Computed values

Task: estimate the r2SCAN+rVV10 result for Cs3Ir4Sn4(110) [I-43m] (a different cut).
Answer: surface formation energy 0.51 J m-2

Task: estimate the DFT (PBEsol) result for ordered Hf0.5Zr0.5NiSn [P-4m2].
Answer: computed band gap Eg 0.44 eV

Task: estimate the PBEsol+D3 result for chalcopyrite-type LiPN2 (at p = 20 GPa).
Answer: electron band mass 0.41 m0

Q: What does DFT (r2SCAN) give for Ca3Rh(CN)3 [P63/m]?
A: The computed band gap Eg is 0.84 eV.

Task: estimate the DFT (r2SCAN) result for Sr2VSiO6 [Fm-3m] (NM calculation).
Answer: crystallographic density Dx 5.52 g cm⁻³, E_coh 5.99 eV per atom and electronic DOS g(EF) 0.576 per eV per atom

Q: What does TPSS give for B3 zinc oxide(110) (11.3 Å thick layer)?
A: The E_vac − E_VBM is 5.83 eV.
In the lab, ZnO (P63mc) shows a surface ionisation energy of 7.3 eV (n-type, depends on adsorbed gases).

Q: What does r2SCAN, for one domain at 0 K give for tetragonal perovskite lead titanate?
A: The abs(d33) is 105.5 pC/N.

Task: estimate the DFT (r2SCAN) result for Fe2O(AsO4) [I41/amd].
Answer: E_form -1.48 eV per atom

Task: estimate the HSE06, of the electrons alone, at long wavelengths result for Ac(HF2)3 [Pm-3].
Answer: Δn 0.000 and index of refraction (n) 1.490

Task: estimate the hybrid DFT (HSE06) result for NaF (sodium fluoride) [P63/mmc].
Answer: bulk modulus calculated with the HSE06 hybrid functional 49 GPa, modulus of rigidity from HSE06 30 GPa and E (HSE06) 74 GPa
When NaF (Fm-3m) is measured, the bulk modulus is 48.2 GPa (single crystal, 300 K, from measured single-crystal elastic constants) and the Young's modulus is 76 GPa. When NaF (rocksalt, Fm-3m) is measured, the shear modulus is 31 GPa.

Task: estimate the DFT (r2SCAN) result for Ni3Si7P10 [Cm].
Answer: mean atomic volume 17.2 Å3/atom

Q: What does DFT-LDA give for K3TlF4 [Pm-3m]?
A: The mean atomic volume is 18.0 Å3/atom.

Task: estimate the r2SCAN+rVV10 result for La3TiSb5(11-20) [P63/mcm].
Answer: workfunction 3.38 eV

Q: What does DFT (PBEsol) give for zinc-blende Sn0.5Ge0.5 (under biaxial strain of -0.8% in the (001) plane)?
A: The DOS within ~0.2 eV of EF is 0.043 states/eV per atom, the shear modulus (VRH average) is 30.92 GPa, the Young's modulus E in the Hill approximation is 78.18 GPa, the elastic strain energy is 1.160 meV/atom, the mean in-plane stress (negative in compression) is -0.751 GPa and the VRH Poisson's ratio is 0.264.

Q: What does PET-OMAD-S (machine-learned potential) give for K2S [Fm-3m]?
A: The mean atomic volume is 32.9 Å3/atom.
As measured, K2S (Fm-3m) has a volume of 33.65 Å³/atom (diffraction).

Task: estimate the r2SCAN+U result for NaFe2F6 [P1].
Answer: crystallographic density Dx 3.68 g cm⁻³ and E_compound − E_competing phases 41 meV/atom